Calculated properties

crystal  space group  case  method  result  measured
D022-Ga3Ti  I4/mmm, #139  -  GGA-PBEsol  frequency of the lowest Γ-point optical mode (negative values denote imaginary frequencies) 113.3 1/cm; αV/3 (300 K) 13.36 10⁻⁶/K; linear thermal expansivity normal to the c-axis at 300 K 13.98 10⁻⁶/K; linear expansion coefficient α∥c at 300 K 12.13 10⁻⁶/K; mean Gruneisen parameter ⟨γ⟩ (300 K) 1.759; heat capacity Cp at 300 K 96.76 J/(mol K)  -
rhombohedral CTiZr  R3m, #160  -  GGA-PBEsol  frequency of the lowest Γ-point optical mode (negative values denote imaginary frequencies) 227.6 1/cm; αV/3 (300 K) 5.270 10⁻⁶/K; mean Gruneisen parameter ⟨γ⟩ (300 K) 0.923; heat capacity Cp at 300 K 60.69 J/(mol K); standard entropy at 298.15 K 60.75 J/(mol K)  -
tetragonal Al2AsInP2  I-4m2, #119  -  GGA-PBEsol  frequency of the lowest Γ-point optical mode (negative values denote imaginary frequencies) 78.39 1/cm; orientationally averaged electronic relative permittivity εr,∞ 9.573; αV/3 (300 K) 3.773 10⁻⁶/K; mean Gruneisen parameter ⟨γ⟩ (300 K) 0.534; heat capacity Cp at 300 K 131.16 J/(mol K); standard entropy at 298.15 K 162.24 J/(mol K)  -
antifluorite GeMg2  Fm-3m, #225  -  GGA-PBEsol  frequency of the lowest Γ-point optical mode (negative values denote imaginary frequencies) 217.4 1/cm; αV/3 (300 K) 15.39 10⁻⁶/K; mean Gruneisen parameter ⟨γ⟩ (300 K) 1.373; heat capacity Cp at 300 K 70.65 J/(mol K); standard entropy at 298.15 K 88.83 J/(mol K)  linear thermal expansion coefficient = 15 10⁻⁶/K (300 K), Grüneisen parameter = 1.46 (polycrystal, 295 K, macroscopic value from thermal expansion and calorimetry), heat capacity = 69.62 J/(mol K) (300 K), standard entropy = 20.67 cal/(mol K) (298 K)
trigonal Ga3Pt2  P-3m1, #164  -  GGA-PBEsol  frequency of the lowest Γ-point optical mode (negative values denote imaginary frequencies) 83.24 1/cm; αV/3 (300 K) 11.93 10⁻⁶/K; mean Gruneisen parameter ⟨γ⟩ (300 K) 2.211; heat capacity Cp at 300 K 123.55 J/(mol K); standard entropy at 298.15 K 198.35 J/(mol K)  -
α-CaF2  -  -  PET-OMAD-S (machine-learned potential)  frequency of the lowest Γ-point optical mode (negative values denote imaginary frequencies) 250.1 1/cm; αV/3 (300 K) 19.36 10⁻⁶/K; mean Gruneisen parameter ⟨γ⟩ (300 K) 1.767; heat capacity Cp at 300 K 67.83 J/(mol K); standard entropy at 298.15 K 69.48 J/(mol K)  linear thermal expansion coefficient = 19 10⁻⁶/K (fluorite, 273 to 373 K), Grüneisen parameter = 1.83, heat capacity = 67.03 J/(mol K), standard entropy = 66.87 J/(mol K) (298 K)
tetragonal AlAs3Ga2  I-4m2, #119  -  PET-OMAD-S (machine-learned potential)  frequency of the lowest Γ-point optical mode (negative values denote imaginary frequencies) 69.70 1/cm; αV/3 (300 K) 5.460 10⁻⁶/K; mean Gruneisen parameter ⟨γ⟩ (300 K) 0.634; heat capacity Cp at 300 K 138.18 J/(mol K); standard entropy at 298.15 K 192.06 J/(mol K)  -
antifluorite Na2Se  -  -  PET-OMAD-S (machine-learned potential)  frequency of the lowest Γ-point optical mode (negative values denote imaginary frequencies) 154.6 1/cm; αV/3 (300 K) 31.48 10⁻⁶/K; mean Gruneisen parameter ⟨γ⟩ (300 K) 1.461; heat capacity Cp at 300 K 75.00 J/(mol K); standard entropy at 298.15 K 113.52 J/(mol K)  -
ε-H2Zr  -  -  GGA-PBEsol  frequency of the lowest Γ-point optical mode (negative values denote imaginary frequencies) 1069 1/cm; αV/3 (300 K) 5.323 10⁻⁶/K; mean Gruneisen parameter ⟨γ⟩ (300 K) 1.212; heat capacity Cp at 300 K 29.682 J/(mol K); standard entropy at 298.15 K 33.96 J/(mol K)  linear thermal expansion coefficient = 9.3 10⁻⁶/K (polycrystal, 297 to 573 K, X-ray diffraction), heat capacity = 30.69 J/(mol K) (295.39 K), standard entropy = 35 J/(mol K) (single crystal, 298 K)
NbIr3  Pm-3m  -  GGA-PBEsol  frequency of the lowest Γ-point optical mode (negative values denote imaginary frequencies) 140.0 1/cm; αV/3 (300 K) 5.961 10⁻⁶/K; mean Gruneisen parameter ⟨γ⟩ (300 K) 2.293; heat capacity Cp at 300 K 97.08 J/(mol K); standard entropy at 298.15 K 131.84 J/(mol K)  -
cubic AlAu2Sc  Fm-3m, #225  -  GGA-PBEsol  frequency of the lowest Γ-point optical mode (negative values denote imaginary frequencies) 68.81 1/cm; αV/3 (300 K) 15.05 10⁻⁶/K; mean Gruneisen parameter ⟨γ⟩ (300 K) 2.564; heat capacity Cp at 300 K 99.64 J/(mol K); standard entropy at 298.15 K 173.92 J/(mol K)  -
AuCu3-type Sn3Y  Pm-3m, #221  -  GGA-PBEsol  frequency of the lowest Γ-point optical mode (negative values denote imaginary frequencies) 76.70 1/cm; αV/3 (300 K) 18.72 10⁻⁶/K; mean Gruneisen parameter ⟨γ⟩ (300 K) 2.225; heat capacity Cp at 300 K 103.28 J/(mol K); standard entropy at 298.15 K 192.68 J/(mol K)  -
Rb2HgO2  I4/mmm  -  GGA-PBEsol  frequency of the lowest Γ-point optical mode (negative values denote imaginary frequencies) 60.74 1/cm; αV/3 (300 K) 28.79 10⁻⁶/K; linear thermal expansivity normal to the c-axis at 300 K 39.47 10⁻⁶/K; mean Gruneisen parameter ⟨γ⟩ (300 K) 1.454; heat capacity Cp at 300 K 117.50 J/(mol K); standard entropy at 298.15 K 199.00 J/(mol K)  -
AlB2-type B2Sc  -  at a pressure of 15 GPa  GGA-PBEsol  frequency of the lowest Γ-point optical mode (negative values denote imaginary frequencies) 468.2 1/cm; αV/3 (300 K) 4.097 10⁻⁶/K; linear thermal expansivity normal to the c-axis at 300 K 2.955 10⁻⁶/K; linear expansion coefficient α∥c at 300 K 6.381 10⁻⁶/K; mean Gruneisen parameter ⟨γ⟩ (300 K) 1.145; heat capacity Cp at 300 K 45.81 J/(mol K)  B2Sc (AlB2 type, P6/mmm) at ambient pressure: linear thermal expansion coefficient = 7.6 10⁻⁶/K (along c, 293 to 873 K, X-ray diffraction); B2Sc (P6/mmm) at ambient pressure: linear thermal expansion coefficient = 7.1 10⁻⁶/K (293 to 873 K, average over directions)
tetragonal Al2NP  P-4m2, #115  -  GGA-PBEsol  frequency of the lowest Γ-point optical mode (negative values denote imaginary frequencies) 209.7 1/cm; αV/3 (300 K) 3.743 10⁻⁶/K; mean Gruneisen parameter ⟨γ⟩ (300 K) 0.655; heat capacity Cp at 300 K 76.04 J/(mol K); standard entropy at 298.15 K 67.60 J/(mol K)  -
B19 MoPt  -  -  PET-OMAD-S (machine-learned potential)  frequency of the lowest Γ-point optical mode (negative values denote imaginary frequencies) 95.74 1/cm; αV/3 (300 K) 6.588 10⁻⁶/K; mean Gruneisen parameter ⟨γ⟩ (300 K) 2.152; heat capacity Cp at 300 K 47.86 J/(mol K); standard entropy at 298.15 K 65.50 J/(mol K)  -
tetragonal Cd2SeTe  P-4m2, #115  -  PET-OMAD-S (machine-learned potential)  frequency of the lowest Γ-point optical mode (negative values denote imaginary frequencies) 34.76 1/cm; αV/3 (300 K) 4.305 10⁻⁶/K; mean Gruneisen parameter ⟨γ⟩ (300 K) 0.450; heat capacity Cp at 300 K 97.08 J/(mol K); standard entropy at 298.15 K 183.36 J/(mol K)  -
hexagonal KPZn  P63/mmc, #194  -  GGA-PBEsol  frequency of the lowest Γ-point optical mode (negative values denote imaginary frequencies) 57.58 1/cm; αV/3 (300 K) 18.70 10⁻⁶/K; linear thermal expansivity normal to the c-axis at 300 K 7.451 10⁻⁶/K; linear expansion coefficient α∥c at 300 K 41.21 10⁻⁶/K; mean Gruneisen parameter ⟨γ⟩ (300 K) 1.250; heat capacity Cp at 300 K 71.34 J/(mol K)  -
alpha-Hf  -  -  GGA-PBEsol  frequency of the lowest Γ-point optical mode (negative values denote imaginary frequencies) 79.74 1/cm; αV/3 (300 K) 6.409 10⁻⁶/K; mean Gruneisen parameter ⟨γ⟩ (300 K) 1.148; heat capacity Cp at 300 K 25.18 J/(mol K); standard entropy at 298.15 K 44.94 J/(mol K)  linear thermal expansion coefficient = 6.01 10⁻⁶/K (273 to 373 K), Grüneisen parameter = 1, heat capacity = 25.52 J/(mol K) (298.15 K), standard entropy = 10.41 cal/(mol K) (hexagonal, 298 K)
tetragonal GeSi5  I-4m2, #119  -  PET-OMAD-S (machine-learned potential)  frequency of the lowest Γ-point optical mode (negative values denote imaginary frequencies) 105.7 1/cm; αV/3 (300 K) 2.469 10⁻⁶/K; mean Gruneisen parameter ⟨γ⟩ (300 K) 0.371; heat capacity Cp at 300 K 123.84 J/(mol K); standard entropy at 298.15 K 132.72 J/(mol K)  -
cubic Ga3Li  Pm-3m, #221  -  PET-OMAD-S (machine-learned potential)  frequency of the lowest Γ-point optical mode (negative values denote imaginary frequencies) 90.97 1/cm; αV/3 (300 K) 37.65 10⁻⁶/K; mean Gruneisen parameter ⟨γ⟩ (300 K) 2.979; heat capacity Cp at 300 K 103.76 J/(mol K); standard entropy at 298.15 K 153.72 J/(mol K)  -
α-B  -  -  GGA-PBEsol  frequency of the lowest Γ-point optical mode (negative values denote imaginary frequencies) 489.1 1/cm; αV/3 (300 K) 3.408 10⁻⁶/K; linear thermal expansivity normal to the c-axis at 300 K 3.643 10⁻⁶/K; linear expansion coefficient α∥c at 300 K 2.938 10⁻⁶/K; mean Gruneisen parameter ⟨γ⟩ (300 K) 0.881; heat capacity Cp at 300 K 10.95 J/(mol K)  B (phase not stated): linear thermal expansion coefficient = 5 10⁻⁶/K (273 to 373 K), heat capacity = 11.1 J/(mol K) (298 K); B (β, R-3m): linear thermal expansion coefficient = 5 10⁻⁶/K (273 to 373 K); B (β, rhombohedral, R-3m): Grüneisen parameter = 1 (high-temperature value, thermal expansion)
Heusler AlCu2Zr  Fm-3m, #225  -  GGA-PBEsol  frequency of the lowest Γ-point optical mode (negative values denote imaginary frequencies) 134.7 1/cm; αV/3 (300 K) 11.12 10⁻⁶/K; mean Gruneisen parameter ⟨γ⟩ (300 K) 1.766; heat capacity Cp at 300 K 95.92 J/(mol K); standard entropy at 298.15 K 133.16 J/(mol K)  -
Heusler AlCu2Sc  -  -  GGA-PBEsol  frequency of the lowest Γ-point optical mode (negative values denote imaginary frequencies) 116.9 1/cm; αV/3 (300 K) 13.85 10⁻⁶/K; mean Gruneisen parameter ⟨γ⟩ (300 K) 1.822; heat capacity Cp at 300 K 95.76 J/(mol K); standard entropy at 298.15 K 126.80 J/(mol K)  -
TiSi2-type Al2Ru  -  -  GGA-PBEsol  frequency of the lowest Γ-point optical mode (negative values denote imaginary frequencies) 132.8 1/cm; αV/3 (300 K) 8.058 10⁻⁶/K; mean Gruneisen parameter ⟨γ⟩ (300 K) 1.670; heat capacity Cp at 300 K 65.04 J/(mol K); standard entropy at 298.15 K 65.40 J/(mol K)  heat capacity = 62.01 J/(mol K) (orthorhombic TiSi2 type, ceramic, 300 K, laser flash)
orthorhombic HfPtSi  Pnma, #62  -  PET-OMAD-S (machine-learned potential)  frequency of the lowest Γ-point optical mode (negative values denote imaginary frequencies) 79.47 1/cm; αV/3 (300 K) 8.645 10⁻⁶/K; mean Gruneisen parameter ⟨γ⟩ (300 K) 2.031; heat capacity Cp at 300 K 69.42 J/(mol K); standard entropy at 298.15 K 96.60 J/(mol K)  -
hcp Mg  P63/mmc  -  LDA  frequency of the lowest Γ-point optical mode (negative values denote imaginary frequencies) 130.4 1/cm; αV/3 (300 K) 23.25 10⁻⁶/K; linear thermal expansivity normal to the c-axis at 300 K 22.36 10⁻⁶/K; linear expansion coefficient α∥c at 300 K 25.04 10⁻⁶/K; mean Gruneisen parameter ⟨γ⟩ (300 K) 1.529; heat capacity Cp at 300 K 24.47 J/(mol K)  linear thermal expansion coefficient = 26.1 10⁻⁶/K (polycrystal, extruded), linear thermal expansion coefficient = 27.1 10⁻⁶/K (in the basal plane, 293 K), linear thermal expansion coefficient = 27.1 10⁻⁶/K (hcp, along c, 288 to 308 K, direct dilatometry), Grüneisen parameter = 1.42, heat capacity = 24.8 J/(mol K) (hcp, 293 K)
cubic Au2HfIn  Fm-3m, #225  -  GGA-PBEsol  frequency of the lowest Γ-point optical mode (negative values denote imaginary frequencies) 86.17 1/cm; αV/3 (300 K) 12.57 10⁻⁶/K; mean Gruneisen parameter ⟨γ⟩ (300 K) 2.555; heat capacity Cp at 300 K 101.68 J/(mol K); standard entropy at 298.15 K 196.20 J/(mol K)  -
BaCuSF  P4/nmm  -  GGA-PBEsol  frequency of the lowest Γ-point optical mode (negative values denote imaginary frequencies) 54.51 1/cm; αV/3 (300 K) 21.51 10⁻⁶/K; mean Gruneisen parameter ⟨γ⟩ (300 K) 2.077; heat capacity Cp at 300 K 97.52 J/(mol K); standard entropy at 298.15 K 140.76 J/(mol K)  -
gamma-VH2  Fm-3m  -  PET-OMAD-S (machine-learned potential)  frequency of the lowest Γ-point optical mode (negative values denote imaginary frequencies) 1238 1/cm; αV/3 (300 K) 10.12 10⁻⁶/K; mean Gruneisen parameter ⟨γ⟩ (300 K) 2.039; heat capacity Cp at 300 K 27.447 J/(mol K); standard entropy at 298.15 K 29.445 J/(mol K)  -
HfS2  P21/c  -  PET-OMAD-S (machine-learned potential)  frequency of the lowest Γ-point optical mode (negative values denote imaginary frequencies) 70.97 1/cm; αV/3 (300 K) 6.147 10⁻⁶/K; mean Gruneisen parameter ⟨γ⟩ (300 K) 0.576; heat capacity Cp at 300 K 68.10 J/(mol K); standard entropy at 298.15 K 89.01 J/(mol K)  -
cubic BSc3Sn  Pm-3m, #221  -  GGA-PBEsol  frequency of the lowest Γ-point optical mode (negative values denote imaginary frequencies) 127.0 1/cm; αV/3 (300 K) 8.870 10⁻⁶/K; mean Gruneisen parameter ⟨γ⟩ (300 K) 1.287; heat capacity Cp at 300 K 109.25 J/(mol K); standard entropy at 298.15 K 137.40 J/(mol K)  -